Simulation summary

[r2SCAN+SOC] Zn3BeSe4 (I-42m), holes: largest ratio of power factor to scattering time at 300 K = 7.2 ×10¹⁰ W/(m K² s), largest ratio of power factor to scattering time at 600 K = 27 ×10¹⁰ W/(m K² s), largest ratio of power factor to scattering time at 900 K = 54 ×10¹⁰ W/(m K² s)
[r2SCAN+rVV10] trigonal SrZn2P2(10-11) grown on tetragonal CuGaS2(101): work of separation = 0.685 J/m², d_min (film–substrate) = 2.24 Å, interfacial dipole shift = -0.766 eV
[DFT-r2SCAN] monoclinic Pt3Rh2Sc4 (C2/m, #12): ε_2^inter(3 eV) = 14, ε_2^inter(5 eV) = 12
[GW (G₀W₀@r2SCAN)] cubic WCaBa2O6 (Fm-3m, #225): computed lowest direct bandgap = 4.81 eV, VBM quasiparticle weight Z = 0.75, quasi-particle pole strength at the conduction band bottom = 0.81, computed E_g (with SOC) = 4.74 eV, computed minimum direct band gap with spin-orbit coupling = 4.80 eV; vs lab value: WCaBa2O6 (I4/m): band gap 3.6 eV (powder, diffuse reflectance)
[DFT-r2SCAN] tetragonal CoTa2 (I4/mcm, #140): electron-phonon resistivity at 300 K = 48.0 uOhm cm
[DFT-r2SCAN] tetragonal TaHfN (P4/nmm, #129), (100) slab, top layer TaHfN, then TaHfN: N surface-atom displacement along the outward normal, referenced to the slab center = -0.24 Å, Hf surface-atom displacement along the outward normal, referenced to the slab center = -0.24 Å, Ta surface-atom displacement along the outward normal, referenced to the slab center = 0.10 Å
[r2SCAN+rVV10] monoclinic UBa2Rb2S6 (C2/m, #12): effective mass of holes in the b direction = 1.3 m_0, hole effective mass at 5° from the normal to the bc plane = 2.1 m_0, hole effective mass at 5 degrees from the crystallographic c direction = 5.7 m_0
[r2SCAN+rVV10] trigonal NbHfTe4 (P-3m1, #164): saturation magnetisation μ_0M_s = 0.035 T, P(E_F) = -1 %
[DFT-HSE06] glassy O60Sr20Ti20, point defect C_O, avg. over sites (remark: this method failed its lab check; a learned potential made the glass): U_eff (q = +1) = 0.32 eV, U_eff (q = 0) = 0.36 eV, U_eff (q = -1) = -0.35 eV
[DFT-r2SCAN] ZnZrSe2S (P-3m1): heat of formation = -1.27 eV atom⁻¹
[PET-OMat-S (machine-learned potential)] hexagonal ZrSc2S3 (P6_3/mmc, #194), point defect Hf_Zr, 1 of 6 replaced: substitution energy = 0.46 eV
[DFT-r2SCAN] monoclinic Ga2PtLa8 (C2/m, #12): La 5d projected DOS at the Fermi level (states/eV per La atom) = 0.78, La 4f projected DOS at the Fermi level (states/eV per La atom) = 0.095, Pt 5d projected DOS at the Fermi level (states/eV per Pt atom) = 0.19, Ga 4s projected DOS at the Fermi level (states/eV per Ga atom) = 0.023, Ga 4p projected DOS at the Fermi level (states/eV per Ga atom) = 0.23